DFT results

Pd2InSb (space group No. 187) by r²SCAN -> V/N 20.2 Å^3/atom
ScZrMnSi2 (space group No. 12) by r²SCAN -> V/N 16.9 Å^3/atom
RbLiCdSe2 (space group I-4m2) by r²SCAN -> V/N 27.1 Å^3/atom
VWCu2 (space group No. 11), without spin polarization by r²SCAN -> V/N 13.1 Å^3/atom
ordered W1.5Mo1.5Al (space group No. 25) by EAM (force field) -> V/N 16.6 Å^3/atom
BaMnIrP2 (space group No. 119) by r²SCAN -> V/N 20.0 Å^3/atom
chalcopyrite MgSiP2, pressurized to 0.5 GPa by PBEsol+D3(BJ) -> V/N 20.0 Å^3/atom [observed: MgSiP2 (I-42d) at ambient pressure: volume = 20.65 Å³/atom (diffraction)]
Li8CuN3 (space group C2/m) by r²SCAN -> V/N 10.7 Å^3/atom